First-principles data

Q: What does r2SCAN+rVV10 give for P6/mmm TaB2(0001) on F-43m ZnSe(110)?
A: The minimum atom–atom distance between film and substrate is 2.51 angstrom and the interface dipole potential is 0.83 eV.

Q: What does r²SCAN give for LaPdScSe3 (space group P21/m)?
A: The bulk elastic modulus is 70 GPa.

Task: estimate the MACE-MPA-0 (machine-learned potential) result for tetragonal scheelite BiVO$_4$ (ε$_{biax}$ = +2% in the (001) plane).
Answer: cell volume per atom 13.4 Å³/atom
Measurements on unstrained BiVO4 (Pbcn) find a volume of 13.51 Å³/atom (diffraction).

Task: estimate the r²SCAN result for LaSc3S6 (space group P21/m) (at 600 K).
Answer: median speed of heat-carrying phonons along the highest-κ direction 1.9 km s⁻¹ and median heat-carrier lifetime in the most thermally conductive direction 2.3 ps

Q: What does r²SCAN give for Nb2NiGe2 (space group C2/m)?
A: The ħω_p is 2.15 eV, the Fermi velocity v$_F$ (rms) is 3.75 ×10⁵ m/s, the ρ$_0$ × λ is 42.0 ×10⁻¹⁶ Ω m², the minimum unscreened plasma frequency is 2.08 eV, the ħω_p (max) is 2.26 eV and the resistivity scaling figure of merit ρλ for the best axis is 39.1 ×10⁻¹⁶ Ω m².

Q: What does PET-OMat-S (machine-learned potential) give for ZnPd$_2$In (space group P4/mmm)?
A: The softest optical mode frequency at q = 0 (negative if unstable) is 86.97 cm^-1.

Task: estimate the PET-OMat-S (machine-learned potential) result for Hf3ZrW4Ag4 (space group I4mm).
Answer: E$_f$ -0.04 eV per atom

Q: What does r²SCAN give for Sc$_2$Zr$_3$Sb$_3$ (space group P6$_3$/mcm)?
A: The ρλ along the worst axis is 33.2 ×10⁻¹⁶ Ω m².

Q: What does r²SCAN give for CaAuGa$_2$ (space group Cmcm)?
A: The average Ca Bader charge is 1.39 e, the average Au Bader charge is -1.29 e and the average Ga Bader charge is -0.05 e.

Task: estimate the r2SCAN+rVV10 result for Cs$_4$LaI$_7$ (space group C2/m).
Answer: theoretical minimum direct band gap with spin-orbit coupling 2.72 eV

Q: What does GGA-PBEsol give for Zn2SSe (space group P-4m2)?
A: The static ε$_r$ is 9.7.

Task: estimate the r2SCAN+SOC result for p-type conduction in HfGa$_2$ (space group I4$_1$/amd) (remark: The undoped crystal's own electrons and holes change the coefficient by 10 μV/K or more up to 10²¹ per cm³ at 300 K, up to 10²¹ at 600 K and up to 10²¹ at 900 K, and the second set's often at heavier doping and lower temperature too. Those values hang on the overlap, and on giving electrons and holes the same relaxation time. HSE06 gives these bands no gap).
Answer: thermoelectric power at 600 K and a carrier density of 1e+21 cm⁻³ 7 uV/K

Task: estimate the r2SCAN+rVV10 result for C$_7$H$_6$AgF$_3$N$_4$O$_3$S (100) (space group P2$_1$) (outermost layer CO, subsurface F).
Answer: E$_{CBM}$ − E$_{SS}$ (lowest unoccupied surface state) 0.25 eV and isotropic surface stress f (tensile positive) 0.1 N/m

Q: What does SevenNet-l3i5 (machine-learned potential) give for EuCoZn$_3$ (space group Pm$\bar{3}$m)?
A: The E$_f$ is -0.10 eV per atom.

Task: estimate the r²SCAN result for SrPrIO6 (space group P-31c).
Answer: cell volume per atom 15.8 Å³/atom

Task: estimate the r2SCAN+DMFT at 600 K with a fixed double counting, paramagnetic result for Co$_3$Zn$_4$ (space group R$\bar{3}$m) (double counting: fixed, bands: r2scan, kelvin: 600).
Answer: energy gap from paramagnetic DMFT 0.0 eV, largest dynamically screened local magnetic moment along a single axis in the paramagnetic phase (DMFT) 0.54 Bohr magnetons and largest instantaneous local magnetic moment along one axis from DMFT 1.48 Bohr magnetons

Q: What does r²SCAN give for CsOCN (space group Ima2)?
A: The modulus of the nitrogen nuclear quadrupole coupling e²Qq/h is 0.702 MHz and the position of the highest-frequency peak in the nitrogen NQR spectrum is 0.574 MHz.

Q: What does r²SCAN give for Cs$_2$MnFe(CN)$_6$ (space group Fm$\bar{3}$m)?
A: The E$_{hull}$ is 0.0 meV per atom, the cohesive energy of the solid is 5.51 eV per atom and the crystal density is 3.07 g/cm3.

Q: What does r²SCAN give for monoclinic Pt$_3$Si (600 K)?
A: The median free path of the heat carriers is 4.1 nm, the median group speed of heat-conducting phonon modes is 1.6 km s⁻¹ and the median phonon lifetime (heat-carrying modes) is 2.5 ps.

Task: estimate the r2SCAN+rVV10 result for ZrP2S7 (space group Fddd).
Answer: electron effective mass along c 1.4 m₀, electron effective mass along the a axis 4.8 m₀ and electron effective mass m$_e$* along the b direction 5.2 m₀

Q: What does r2SCAN+rVV10 give for Ba10As4O3 (space group I4/mmm)?
A: The cell volume per atom is 30.5 Å³/atom.

Task: estimate the r²SCAN result for CaNiO$_3$ (space group P6$_3$mc).
Answer: n (E ⊥ c) 2.194 and n (E ∥ c) 2.868

Q: What does r²SCAN give for Sc$_5$Ga$_2$O$_2$ (space group Imma)?
A: The lowest principal value of ρ$_e$-ph at 300 K from r2SCAN with any correction for spin-orbit interaction is 75.18 uOhm cm.

Task: estimate the HSE06 result for Pb$_2$FeO$_2$BrCl (space group Cm).
Answer: theoretical bandgap 2.69 eV